Calculated properties

Formula, Space group, System, Method, Remark, Magnetic moment [μB per atom], experiment
ZnBe2S3, Fdd2, -, r2SCAN+rVV10, -, 0.00, -
Ga2CrTeO8, Cmmm, "biaxial ε∥ = -1.2%, (001) plane", r²SCAN, -, 0.17, -
FeMo3S4, P-1, -, r²SCAN, -, 0.00, -
Ba4WO7, C2/c, -, HSE06, -, 0.00, -
Lu2Mn3NiSn4, C222, keeping the Lu2Mn3NiGe4 lattice, PBEsol, -, 0.48, -
HfFe3PtNi, Pmm2, P = 2.5 GPa, LDA, -, 1.15, -
RuCo3Ni3, R3m, -, mTASK, -, 1.28, -
C4H12Br4FeAs, F-43m, under +3% shear between [001] and [110], rVV10, -, 0.23, -
SrPdGa2, R-3m, -, r²SCAN, -, 0.15, -
FeO(SO4), C2/c, -, r2SCAN+U, -, 0.00, -
NiV2S4, C2/m, -, r²SCAN, -, 0.29, -
InAs7Se12, Pmc2_1, -, r2SCAN+rVV10, -, 0.00, -
Li3BaSrNbN4, Cc, -, HSE06, -, 0.00, -
FePt3Zn2, P4/mmm, -, r²SCAN, -, 0.64, -
K2CrH5, P4/mmm, -, LDA, not the ground state, 0.38, -
Ag3Sn5P6, I-43m, -, r2SCAN+rVV10, -, 0.00, -
Ru2O3(SO3), P2_1, -, r2SCAN+rVV10, -, 0.00, -
K4CrNp3S8, R-3m, -, r2SCAN+rVV10, -, 0.94, -
KPuSnF6, P3, -, r2SCAN+U, -, 0.00, -
Na2TlPuBr8, P2/m, -, r2SCAN+U, -, 0.00, -
FrAmF6, R-3, -, r²SCAN, -, 0.50, -
RbCr(SO4)2, P-3, -, r2SCAN+U, -, 0.25, "saturation moment per atom 0.25 μB (powder, 1.8 K, magnetisation against field)"
NaIrF6, R-3, [1-100] axis strained uniaxially by +3%, PBEsol+SOC, -, 0.15, -
Tl2MnTe3O12, R-3m, -, r²SCAN, -, 0.00, -